Simulation summary

[PET-OMAD-S (machine-learned potential)] InSbS4 in C2/m, #12: formation enthalpy = -0.30 eV/atom
[r²SCAN] Sr6As3ICl2 in C2/m, #12: formation enthalpy = -1.89 eV/atom
[r2SCAN+rVV10] Rb3Sc2PaS6 in C2/m, #12: formation enthalpy = -1.91 eV/atom
[vdW-DF] BaSr2PdO5 in Immm (remark: doubtful: it includes the strain energy of another functional's geometry): formation enthalpy = -2.38 eV/atom
[revPBE+D3] CuCrO2 in R-3m, #166: formation enthalpy = -1.28 eV/atom; vs lab value: formation enthalpy = -670.8 kJ/mol (delafossite 3R, powder, 298 K, third-law analysis of literature emf data with measured heat capacity)
[r²SCAN] Cu2ZnF8 in P4/mcc, #124: formation enthalpy = -1.79 eV/atom
[r²SCAN] Li2ReBr6 in P-31m, #162 (remark: not the ground state; doubtful: it includes the strain energy of another functional's geometry): formation enthalpy = -1.16 eV/atom
[HSE06+D3] KBaB5O9 in P2_1/c, #14: formation enthalpy = -2.70 eV/atom
[r2SCAN+U] Fe3InO6 in Cm, #8: formation enthalpy = -1.66 eV/atom
[r²SCAN] PuCuPF in P4/nmm: formation enthalpy = -1.98 eV/atom
[PET-OMat-S (machine-learned potential)] TaNb2CN2 in Cm: formation enthalpy = -0.90 eV/atom
[r2SCAN+U] Ce3PuO8 in R-3m, #166: formation enthalpy = -3.73 eV/atom
[r2SCAN+U] Ag2BiNi2V2O8(AsO4) in C2/c, #15: formation enthalpy = -1.59 eV/atom
[LDA] SrAg3Ga2 in P6/mmm, #191: formation enthalpy = -0.29 eV/atom
[r²SCAN] PrCuPb in P6_3/mmc, #194: formation enthalpy = -0.49 eV/atom
[r²SCAN] Ba2LaAg2TaO8 in P4/mmm, #123: formation enthalpy = -2.45 eV/atom
[PET-OMat-S (machine-learned potential)] Y2In2AlN5 in R-3m: formation enthalpy = -0.76 eV/atom
[r2SCAN+rVV10] B4P2Br4 in P2_1/c, #14: formation enthalpy = -0.26 eV/atom
[r²SCAN] Pt3Ag5 in Cmmm, #65: formation enthalpy = 0.00 eV/atom
[HSE] Hf2RuCu in Fm-3m, #225: formation enthalpy = -0.48 eV/atom
[r²SCAN] Sc4TeSe4 in I4/m: formation enthalpy = -1.82 eV/atom
[HSE] ordered InP0.4As0.2Sb0.4 in R3m, #160: formation enthalpy = -0.25 eV/atom
[optB88-vdW] Sr3Mg3In8 in Immm, #71 (remark: doubtful: it includes the strain energy of another functional's geometry): formation enthalpy = -0.39 eV/atom
[r²SCAN] Hf6SnO13 in P-1, #2: formation enthalpy = -3.51 eV/atom
[HSE] BaZnCu2P2 in P-3m1, #164: formation enthalpy = -0.51 eV/atom
[r²SCAN] MnNi2 in I4_1/amd, #141: formation enthalpy = -0.19 eV/atom
[r²SCAN] Nb5MoB12 in Pmmm, #47: formation enthalpy = -0.67 eV/atom
[r2SCAN+rVV10] CoGeMoSe6 in P1: formation enthalpy = -0.42 eV/atom
[r2SCAN+rVV10] MnTe5 in Cmmm: formation enthalpy = -0.15 eV/atom
[HSEsol] ThMgAsN in P4/nmm, #129: formation enthalpy = -1.45 eV/atom
[PBEsol+D3(BJ)] Lu2SSe2 in C2/m, #12, atomic ordering with C2/m symmetry (remark: doubtful: it includes the strain energy of another functional's geometry): formation enthalpy = -1.93 eV/atom
[r²SCAN] YIr2Ga2 in I4/mmm: formation enthalpy = -0.72 eV/atom